First-principles data

crystal & symmetry & case & functional & remark & result & lab value \\
\hline
Ti3TaCd2C2 & P3m1, no. 156 & - & r²SCAN & - & volume 15.0 Å³ per atom & - \\
Cu3Ag3Sn2 & P2_1/m, no. 11 & 2 + 2 superlattice & PBEsol & - & formation energy 0.01 eV per atom & - \\
pyrite-type CdS2 & Pa-3, no. 205 & - & r²SCAN & - & shear modulus 26.4 GPa; Young's modulus 70.0 GPa; Poisson ratio 0.33; density 4.59 g/cm³; hydrostatic bulk modulus 66.9 GPa; universal anisotropy index 0.03 & - \\
PdTe(10-11) on TeO3(12-32) & - & - & r2SCAN+rVV10 with HSE06 band edges & this method failed a lab check: a barrier's change between two metals on one substrate & electron barrier -0.04 eV; hole barrier 3.19 eV & - \\
PdAuF6 & P21/c & - & r2SCAN+rVV10 & - & mean on site force constant (Pd) 706 N/m; mean on site force constant (Au) 231 N/m; mean on site force constant (F) 136 N/m & - \\
ordered Zn0.5Hg0.5Se & Cm, no. 8 & - & PET-OMat-S+D3(BJ) (machine-learned potential) & - & volume 25.9 Å³ per atom & - \\
PbGa4S7 & Pc, no. 7 & - & r²SCAN & - & energy above hull 0.0 meV/atom; cohesive energy 3.72 eV/atom; density 4.18 g/cm³; formation energy with spin-orbit coupling -0.797 eV/atom & - \\
FrK2CrO4 & I-42m, no. 121 & (100)-oriented surface, 15.9 Å film & r²SCAN & - & mean distance to the nearest neighbour 2.095 Å; distance between the film's outermost nuclei 14.45 Å; shortest distance between two atoms 1.669 Å & - \\
Sc3WMo2C6 & Cm, no. 8 & - & r²SCAN & - & net magnetic moment 0.00 μB per atom & - \\
LiAuF4 (lithium tetrafluoroaurate) & I4/mcm, no. 140 & - & HSE06 & - & calculated band gap 4.16 eV & - \\
AcInTeO6 & P-31c, no. 163 & - & r²SCAN & - & field gradient Vzz (In) 6.36 ×10²¹ V/m²; field gradient's asymmetry (In) 0.00; quadrupole coupling size (In) 119 MHz; highest NQR line (In) 19.8 MHz; field gradient Vzz (Ac) -17.1 ×10²¹ V/m²; field gradient's asymmetry (Ac) 0.00 & - \\
LaAsTe(001) grown on Ba5Sb4(001) & - & - & r2SCAN+rVV10 with HSE06 band edges & - & conduction offset (film less substrate) -0.493 eV & - \\
CsPrS2 & R-3m, no. 166 & - & r2SCAN+rVV10 and r2SCAN & - & electron Frohlich coupling 2.03; electron polaron binding 68 meV; electron polaron mass 0.78 m_e; hole Frohlich coupling 2.65; hole polaron binding 88 meV; hole polaron mass 1.7 m_e & - \\
SrTi4O8 & C2/m & - & r2SCAN+U & - & gap slope with pressure -13.7 meV/GPa; calculated gap slope with log volume 1.11 eV; log moment slope with log volume 0.41; hydrostatic bulk modulus 81.0 GPa & - \\
tetragonal hafnium dioxide & - & +3.6% shear strain between [001] and [110] & M06-2X & - & calculated smallest direct gap 9.401 eV & unstrained HfO2 (monoclinic, P21/c): smallest direct gap = 5.61 eV (powder, 300 K, diffuse reflectance) \\
Zr3SSe3Te2 & P3m1 & -1.2% biaxial strain in the (0001) plane & r2SCAN+D3(BJ) & - & volume 26.3 Å³ per atom & - \\
half-Heusler HfPdSn & F-43m & - & r²SCAN & - & electron Frohlich coupling 0.202; electron polaron binding 4.9 meV; electron polaron mass 0.55 m_e; hole Frohlich coupling 0.234; hole polaron binding 5.7 meV & - \\
Bi17W3O34 & P1, no. 1 & - & r2SCAN+U+rVV10 & - & calculated least direct gap 1.73 eV & - \\
Ba5Pt5Zn2 & C2/m, no. 12 & - & r²SCAN & - & interband ε2 (0.5 eV) 34; interband ε2 (0.75 eV) 30; interband ε2 (1 eV) 24; interband ε2 (1.25 eV) 17; interband ε2 (1.5 eV) 15; interband ε2 (2 eV) 11 & - \\
Th(HSO4)2(SO4) & P-1, no. 2 & - & r²SCAN & - & bulk over shear modulus 1.91; longitudinal sound speed 4.47 km/s; transverse sound speed 2.48 km/s; mean sound speed 2.76 km/s; Debye temperature 353 K; minimum lattice thermal conductivity 0.97 W/(m K) & - \\
ordered Mg0.2Cd0.4Hg0.4Se & I-4m2, no. 119 & -1.2% uniaxial strain along [110] & PBEsol & - & lowest optical phonon at the zone centre (negative if imaginary) 19.74 cm⁻¹ & - \\
VB2 contact on ZnTe(001) & - & - & r2SCAN with HSE06 band edges & this method failed its lab check & electron barrier 1.51 eV; hole barrier 0.45 eV & - \\
Zr2TiGeO8 & I-42m & - & r²SCAN & - & hydrostatic piezoelectric coefficient 0.0 pC/N; largest piezoelectric shear coefficient 22.2 pC/N; largest coupling of a shear thickness vibration 9.1 % & - \\
Na6NiO4 & Cc, no. 9 & - & r2SCAN+U & - & electron density of states mass 0.23 m_e; effective density of conduction states at 300 K 2.7e+18 per cm³; distance to the next conduction band of its spin 1.05 eV; distance to the conduction bottom of the other spin 0.09 eV; hole mass 7.9 m_e; hole density of states mass 7.0 m_e & - \\